Simulation summary

Ca2CrSbO6 (P21/m) / r2SCAN+U / magnetic moment 0.00 μ_B/atom; vs observed: Ca2CrSbO6 (P21/c): saturation moment per atom = 0.236 μB (powder, 5 K, magnetometry)
CoTi2Te5 (P63/mmc) / r2SCAN+rVV10 / formation energy from the elements -0.52 eV atom⁻¹
ZnRh3Fe2 (P4/mmm) / r2SCAN meta-GGA / ωp 4.85 eV / root mean square (RMS) electron velocity on the Fermi surface 7.56 ×10⁵ m/s / ρ0λ product 20.0 ×10⁻¹⁶ Ω m² / ωp,min 4.30 eV / maximum plasma frequency 5.10 eV / resistivity scaling figure of merit ρλ for the best axis 17.2 ×10⁻¹⁶ Ω m²
La10Ag8ZnCu (I4/mmm) / HSE06 hybrid DFT / DOS near EF (about ±0.4 eV) 0.782 states/eV per atom
WCa3O6 (R-3) / r2SCAN meta-GGA / maximum polar-mode LO frequency ωLO 731 1/cm
vacancy-ordered double perovskite Rb2TiCl6 (Fm-3m) / r2SCAN+rVV10 / formation energy from the elements -2.19 eV atom⁻¹; vs observed: formation enthalpy = -1767 kJ/mol
PdSeS (P212121) / r2SCAN + SOC / hole-band spin splitting 0.00 meV / k-linear spin-splitting coefficient of the valence band 0.07 eV Å / SOC-induced conduction-band spin splitting 9 meV
hexagonal NbAu2(10-10) on top of hexagonal Ti2AlC(0001) / r2SCAN+rVV10 / work of interfacial separation 4.61 J/m2 / shortest nearest-neighbour distance across the interface 2.62 Å / work function difference (NbAu2 minus Ti2AlC) 0.716 eV